We ran r2SCAN on rhombohedral PrAlO3 (at 600 K) and found that its a-axis lattice thermal conductivity is 4.2 W/mK, its lattice thermal conductivity κ_l in the b direction is 4.2 W/mK and its lattice part of the thermal conductivity along c is 5.6 W/mK.

We ran r2SCAN+rVV10 on MgSb2S4 (C2/m) (at 300 K) and found that its a-axis lattice thermal conductivity is 2.1 W/mK, its lattice thermal conductivity κ_l in the b direction is 6.3 W/mK and its lattice part of the thermal conductivity along c is 1.4 W/mK.

In experiments on CuCrS2 (R3m), the thermal conductivity is 1.1 W/(m K) (polycrystal, 295 K, less the electrons' part, light flash diffusivity with Dulong-Petit heat capacity). When CuCrS2 (copper chromium sulfide) (R3m) (at 300 K) is calculated with r2SCAN, the phonon thermal conductivity (κ_ph) is 2.7 W/mK, the isotope-pure lattice thermal conductivity (LTC) is 2.7 W/mK, the phonon thermal conductivity κ_ph in grains of size 100 nm is 1.8 W/mK, the lattice thermal diffusivity α_L is 1.2 mm²/s, the C_V is 2.28 MJ/(m³ K) and the heat-capacity-weighted anharmonic phonon linewidth as a percentage of frequency is 6.0.

When NaYSiS4 (P21) (at 300 K) is calculated with r2SCAN, the phonon thermal conductivity (κ_ph) is 0.75 W/mK, the isotope-pure lattice thermal conductivity (LTC) is 0.77 W/mK, the phonon thermal conductivity κ_ph in grains of size 100 nm is 0.67 W/mK, the lattice thermal diffusivity α_L is 0.47 mm²/s, the C_V is 1.61 MJ/(m³ K) and the heat-capacity-weighted anharmonic phonon linewidth as a percentage of frequency is 6.5.

Experimentally, KH2PO4 (I-42d) has a thermal conductivity of 1.34 W/(m K) (in the basal plane, 319 K) and a thermal conductivity of 1.21 W/(m K) (along c, 312 K). When ferroelectric KDP (KH2PO4) (at 300 K) is calculated with r2SCAN, the a-axis lattice thermal conductivity is 2.0 W/mK and the lattice part of the thermal conductivity along c is 1.4 W/mK.

When Cu2HgGeTe3S (Cm) (at 300 K) is calculated with r2SCAN+rVV10, the phonon thermal conductivity (κ_ph) is 1.7 W/mK, the isotope-pure lattice thermal conductivity (LTC) is 1.7 W/mK, the phonon thermal conductivity κ_ph in grains of size 100 nm is 1.0 W/mK, the lattice thermal diffusivity α_L is 1.1 mm²/s, the C_V is 1.53 MJ/(m³ K) and the heat-capacity-weighted anharmonic phonon linewidth as a percentage of frequency is 2.9.

Experimentally, Al2SiO4F2 (Pnma) has a thermal conductivity of 23.4 W/(m K) (topaz, 273 K, mineral) and a thermal conductivity of 17.7 W/(m K) (topaz, along c). When topaz (Al2SiO4F2) (at 300 K) is calculated with r2SCAN, the a-axis lattice thermal conductivity is 26 W/mK, the lattice thermal conductivity κ_l in the b direction is 23 W/mK and the lattice part of the thermal conductivity along c is 25 W/mK.

We ran r2SCAN on wurtzite-derived Mg2SbN3 (Cmc21) (at 300 K) and found that its a-axis lattice thermal conductivity is 38 W/mK, its lattice thermal conductivity κ_l in the b direction is 39 W/mK and its lattice part of the thermal conductivity along c is 48 W/mK.

When fergusonite-type EuTaO4 (at 600 K) is calculated with r2SCAN, the a-axis lattice thermal conductivity is 3.3 W/mK, the lattice thermal conductivity κ_l in the b direction is 2.5 W/mK and the lattice part of the thermal conductivity along c is 3.4 W/mK.

We ran r2SCAN+U on TiV2O4 (titanium vanadium oxide) (Fd-3m) (at 300 K) and found that its phonon thermal conductivity (κ_ph) is 30 W/mK, its isotope-pure lattice thermal conductivity (LTC) is 30 W/mK, its phonon thermal conductivity κ_ph in grains of size 100 nm is 15 W/mK, its lattice thermal diffusivity α_L is 11 mm²/s, its C_V is 2.86 MJ/(m³ K) and its heat-capacity-weighted anharmonic phonon linewidth as a percentage of frequency is 0.68.

When CsSnSe2S (P-1) (at 300 K) is calculated with r2SCAN+rVV10, the phonon thermal conductivity (κ_ph) is 0.86 W/mK, the isotope-pure lattice thermal conductivity (LTC) is 0.87 W/mK, the phonon thermal conductivity κ_ph in grains of size 100 nm is 0.68 W/mK, the lattice thermal diffusivity α_L is 0.69 mm²/s, the C_V is 1.24 MJ/(m³ K) and the heat-capacity-weighted anharmonic phonon linewidth as a percentage of frequency is 3.4.

When SrLaNiRuO6 (Pc) (at 300 K) is calculated with r2SCAN+U, the phonon thermal conductivity (κ_ph) is 4.0 W/mK, the isotope-pure lattice thermal conductivity (LTC) is 4.0 W/mK, the phonon thermal conductivity κ_ph in grains of size 100 nm is 2.6 W/mK, the lattice thermal diffusivity α_L is 1.4 mm²/s, the C_V is 2.74 MJ/(m³ K) and the heat-capacity-weighted anharmonic phonon linewidth as a percentage of frequency is 2.4.